Calculated properties

r²SCAN+rVV10 gives Rb2GaBiH2 (Imm2) a V/N of 26 Å³ per atom.

r²SCAN+rVV10 predicts that SrTiCl6 (R3) has a V/N of 27 Å³ per atom.

r2SCAN gives monoclinic SrYb4Si5O17 (P21/m) a V/N of 13 Å³ per atom.

PBEsol gives cubic Na (sodium) (Im-3m) (b.c.c. input cell) (remark: doubtful) a V/N of 35 Å³ per atom. In experiments on it, the volume is 37.98 Å³/atom (78 K, diffraction).

r²SCAN+rVV10 gives orthorhombic AcBrCl2 (Cmcm) a V/N of 28 Å³ per atom.

r²SCAN+rVV10 gives GeN (P-3m1) a V/N of 14 Å³ per atom.

PBE+U gives cubic Mn3VO4 (Pm-3m) a V/N of 11 Å³ per atom.

r2SCAN gives zincblende boron arsenide a V/N of 14 Å³ per atom. Experimentally, BAs (F-43m) has a volume of 13.63 Å³/atom (diffraction).